compound; symmetry; case; theory; remark; result; experiment
MgSnS3; Pnma; -; PET-OMAD-S (machine-learned potential); without LO-TO splitting; maximum zone-center phonon frequency (no LO-TO splitting) 363 cm^-1; -
CdSiN2; Pna21; -; r2SCAN; -; "elastic constant C11 307 GPa; elastic constant C12 145 GPa; elastic constant C13 87.8 GPa; elastic constant C22 311 GPa; elastic constant C23 132 GPa; elastic constant C33 372 GPa"; -
Ruddlesden-Popper SrSm2Al2O7; -; negative charge carriers (e⁻); r2SCAN + SOC; -; "thermoelectric power at 900 K and a carrier density of 1e+18 cm⁻³ -572 μV K⁻¹; thermoelectric power at 900 K and a carrier density of 1e+19 cm⁻³ -375 μV K⁻¹; thermoelectric power at 900 K and a carrier density of 1e+20 cm⁻³ -188 μV K⁻¹; thermoelectric power at 900 K and a carrier density of 1e+21 cm⁻³ -56 μV K⁻¹"; -
Rb2Ag2TiSe4; C222; -; PBEsol; -; average volume per atom 28 Å³/atom; -
InAl5AsSb5; P3m1; -; revPBE0; -; theoretical direct gap E_g,dir 1.256 eV; -
Ba2Bi2O2S3; C2/m; -; r2SCAN shifted to the HSE06 gap + SOC; -; "n_∞ 2.77; electronic contribution to the dielectric constant 7.67; real part of the complex refractive index at 589 nm 3.34; optical birefringence (λ → ∞) 0.786; birefringence at 589 nm 1.477; threshold energy for direct absorption of 1 per micrometer 1.88 eV"; -
CS2; Cmce; under 2 GPa; HSE06+BSE; -; E_B of the lowest-lying direct exciton 1.620 eV; -
12R-PbI2; R-3m; -; r2SCAN+rVV10; -; "energy above hull (E_hull) 0.0 meV/atom; cohesive energy E_c 2.74 eV atom⁻¹; ρ 6.01 g/cm3; ΔE_f with SOC -0.645 eV atom⁻¹"; "PbI2 (CdI2 type, P-3m1): formation enthalpy -41.85 kcal/mol (298 K); PbI2 (P-3m1): cohesive energy 139.7 kcal/mol, or 2.019 eV per atom, density 6.3 g/cm³ (single crystal)"
VWMoRu; F-43m; -; r2SCAN; -; "mean Bader atomic volume of vanadium 9.8 Å3; mean Bader atomic volume of tungsten 15.7 Å3; mean Bader atomic volume of molybdenum 15.6 Å3; mean Bader atomic volume of ruthenium 17.4 Å3"; -
Rb2ScGaBr6; R-3; -; r2SCAN+rVV10; -; E_f -1.7 eV atom⁻¹; -
A15 Nb3Si; Pm-3n; -0.75% biaxial strain in the (001) plane; PBEsol; -; average volume per atom 16 Å³/atom; unstrained Nb3Si (Pm-3m): volume 18.79 Å³/atom (diffraction)
PbS; P63mc; under biaxial strain of -1% in the (0001) plane; GLLB-SC; -; directionally averaged hole effective mass (harmonic mean) 0.463 m0; unstrained PbS (halite, Fm-3m): hole mass 0.1 m_e (density-of-states)
YbIn2Se4; Cccm; -; r2SCAN+rVV10; -; "slope of E_g versus pressure -13.8 meV/GPa; theoretical dE_g/d ln V 0.53 eV; theoretical volume deformation potential of the minimum direct band gap 0.54 eV; bulk modulus 38.3 GPa"; -
Sc4MgAl3; P4/mmm; -; r2SCAN; -; "Im ε_inter at ħω = 0.5 eV 10; Im ε_inter at ħω = 0.75 eV 11; Im ε_inter at ħω = 1 eV 15; Im ε_inter at ħω = 1.25 eV 24; Im ε_inter at ħω = 1.5 eV 35; Im ε_inter at ħω = 2 eV 26"; -
Bi2NiUO8; Cmmm; -; HSE06; -; theoretical bandgap energy 0.0 eV; -
a-Sc2O3; -; O self-interstitial, site-averaged, E_F − E_VBM = 0, O2 molecules as the reservoir; r2SCAN; "the same calculation in HSE06 failed its lab check; a learned potential made the glass"; "formation energy in charge state +1 0.19 eV; formation energy in charge state 0 0.35 eV; formation energy in charge state -1 1.69 eV; formation energy in charge state -2 2.41 eV"; -
InSbO4; P21/c; -; r2SCAN; -; "electron mass parallel to the b-axis 0.22 m0; electron mass transverse to that direction 0.23 m0"; -
Cs2PbHgF6; Fm-3m; -; r2SCAN shifted to the HSE06 gap; -; "threshold energy for direct absorption of 10 per micrometer 4.29 eV; absorption coefficient at 589 nm from direct transitions 0.00 per μm; η_max of an ideal 0.5 μm thick solar cell (direct transitions only) 0.0 %"; -
GdDyCu2O4; P-3m1; -; HSE06; 4f levels left out; theoretical minimum direct band gap 4.03 eV; -
hcp Mg; P63/mmc; -; r2SCAN; -; average volume per atom 23 Å³/atom; volume 23.24 Å³/atom (diffraction)
ZrTa2N; P4/nmm; (100) surface, ending in ZrTa2N over ZrTa2N; r2SCAN; -; "surface relaxation Δz of the outer Zr atoms (relative to the slab center, outward positive) -0.22 angstrom; surface relaxation Δz of the outer N atoms (relative to the slab center, outward positive) -0.21 angstrom"; -
MoSSe/ZrS2 bilayer; -; -; HSE06 with r2SCAN's spin-orbit shift; -; "theoretical band gap E_g of ZrS2 1.98 eV; theoretical band gap E_g of MoSSe 1.94 eV"; -
BaLaAuTeS2; Cmcm; -; r2SCAN+rVV10 shifted to the HSE06 gap; -; "theoretical optical absorption onset relative to E_g 0.66 eV; threshold energy for direct absorption of 10 per micrometer 2.94 eV; absorption coefficient at 589 nm from direct transitions 0.64 per μm; η_max of an ideal 0.5 μm thick solar cell (direct transitions only) 15.9 %"; -
SrCmI4; C2/c; -; r2SCAN+rVV10; -; average volume per atom 37 Å³/atom; -